double perovskite Ca3OsO6; r2SCAN meta-GGA; crystal density 5.30 g/cm^3; energy above the convex hull of competing phases -55 meV/atom; cohesive energy Ec 5.65 eV/atom
ordered PbS0.5Se0.5, 2D form; HSE06 hybrid DFT; conduction band minimum below the vacuum level 2.69 eV
ZrSiC2 (R3m), biaxial ε∥ = +3.6%, (0001) plane; DFT (PBEsol) (remark: doubtful); static relative permittivity 20.0
AuAg2Sn (P3m1); r2SCAN meta-GGA; mean atomic volume 19.5 A^3/atom
Ni3Bi2S2 (C2/m); DFT (PBE); crystal density 8.33 g/cm^3; energy above the convex hull of competing phases -34 meV/atom; cohesive energy Ec 3.94 eV/atom; DOS at EF 0.37 per eV per atom; vs lab value: Ni3Bi2S2 (parkerite, Pmc21): density 8.4 g/cm³
zinc oxide, (10-10)-oriented film, ~11 Å thick; PBE0@PBE; theoretical minimum direct band gap 3.212 eV
Rb2PaF7 (C2/c); r2SCAN meta-GGA; mean atomic volume 16.6 A^3/atom; vs lab value: volume 16.35 Å³/atom (100 K, diffraction)
ordered NbMo1.5W1.5 (R-3m), 1:1 superlattice; DFT (PBEsol); enthalpy of formation -0.07 eV/atom
AcBiO2Te (I4mm); HSE06 hybrid DFT; theoretical min. direct gap 1.62 eV
YFe3Co2 (Cmmm), transition: Curie; r2SCAN linear response, Monte Carlo; TC from linear-response Jij 1774 K
indium phosphide, biaxial ε∥ = +1%, (111) plane; PW91 (remark: doubtful: the gap is so narrow that the bands may be inverted); directionally averaged hole effective mass (harmonic mean) 0.077 m₀; vs lab value: unstrained InP (F-43m): hole mass 0.6 m_e (298 K, density-of-states)
manganese bismuth telluride (R-3m); r2SCAN+rVV10; conduction-band effective mass 0.40 m₀
Ag2ZnGeSe4 (I-4); r2SCAN+rVV10; mh* along the heaviest direction 0.79 m₀; VB1–VB2 splitting at the VBM 0.24 eV; closest approach in energy of the next band to the lowest conduction band in the vicinity of the CBM 1.74 eV; minimum energy spacing between the highest and second-highest valence bands near the band edge 0.16 eV; larger of the average electron and hole effective masses 0.55 m₀
LiWF4 (P2/c); r2SCAN+U; crystal density 6.31 g/cm^3
3C-silicon carbide, (001)-plane biaxial strain: +1%, cell clamped out of plane; PBE+D3(BJ); directionally averaged hole effective mass (harmonic mean) 0.496 m₀; energy difference ΔE with respect to the unstrained lattice 3.338 meV/atom; average of the two in-plane principal stresses (tension taken as positive) 5.107 GPa; vs lab value: unstrained SiC (3C, F-43m): hole mass 0.45 m_e
Sr2HfZrO6 (I4/m); r2SCAN, of the electrons alone, at long wavelengths; index of refraction (n) 2.041; linear birefringence 0.027
B2S2O9 (C2); DFT (PBE); crystal density 2.34 g/cm^3; energy above the convex hull of competing phases 12 meV/atom; cohesive energy Ec 5.17 eV/atom
FeMoTeO6 (P21212); r2SCAN+U; maximum local magnetic moment 3.46 Bohr magnetons; μ0M 0.00 T; magnetic energy difference ΔE = E_other − EFM (lowest-energy other order) -8 meV per magnetic atom
rock-salt barium sulfide (Fm-3m); PBE+D3; conduction-band effective mass 0.40 m₀
La2ScGaO6 (R-3); the RPA on formation and cohesion (on PBEsol's orbitals); ACFDT-RPA formation energy -3.32 eV/atom
MgFeO(AsO4) (C2/c); r2SCAN meta-GGA; maximum local magnetic moment 3.84 Bohr magnetons; μ0M 0.00 T; magnetic energy difference ΔE = E_other − EFM (lowest-energy other order) -134 meV per magnetic atom
rubidium hexafluoroplumbate (P6_3mc); r2SCAN, of the electrons alone, at long wavelengths; index of refraction (n) 1.482; linear birefringence 0.018
KP8 (P-1); HSE06 hybrid DFT; theoretical electronic band gap 2.59 eV
NbNF (Pmmn); r2SCAN+rVV10; crystal density 5.53 g/cm^3; energy above the convex hull of competing phases 139 meV/atom; cohesive energy Ec 6.15 eV/atom; DOS at EF 0.45 per eV per atom
Sb2Se2Te (R-3m), 2D form, layer count 2; r2SCAN+D3(BJ); energy of cleavage 0.34 J/m²
AcHO (Pnma); r2SCAN meta-GGA; theoretical electronic band gap 3.61 eV
KAgAu2Se2 (C2/c); HSE06 hybrid DFT; theoretical min. direct gap 2.20 eV; crystal density 6.27 g/cm^3; energy above the convex hull of competing phases -13 meV/atom
GdZn3 (Pm-3m); r2SCAN meta-GGA; bulk modulus K 65 GPa
spinel MgRh2O4, temperature: 300, grain: 20; Boltzmann equation in r2SCAN; directionally averaged lattice thermal conductivity κL at 300 K from the r2SCAN phonon BTE 55.93 W m⁻¹ K⁻¹; smallest eigenvalue of the κL tensor at 300 K (r2SCAN-BTE) 55.93 W m⁻¹ K⁻¹; κL,max/κL,min at 300 K (r2SCAN, BTE) 1.00; mean relative spectral width of the phonon modes at 300 K from Boltzmann transport theory at the r²SCAN level 0.5 %; off-diagonal share of the lattice thermal conductivity at 300 K from r2SCAN Boltzmann transport 1 %; lattice thermal conductivity κL at 300 K with 20 nm grains (r2SCAN) 8.2 W m⁻¹ K⁻¹
Si2H3ClF4 (R3m); r2SCAN+D4; theoretical min. direct gap 6.25 eV
PbNbS3 (Pma2); r2SCAN meta-GGA; maximum local magnetic moment 0.38 Bohr magnetons; μ0M 0.00 T; magnitude of the spin polarization at the Fermi level 0.0 %; magnetic energy difference ΔE = E_other − EFM (lowest-energy other order) -27 meV per magnetic atom
ZrMoSi2 (R-3m), using the ZrTaSi2 cell parameters; PBEsol+SOC; density of electronic states g(E) within roughly 0.2 eV on either side of the Fermi level 0.642 states/eV per atom; ⟨vF⟩ 3.291 10⁵ m/s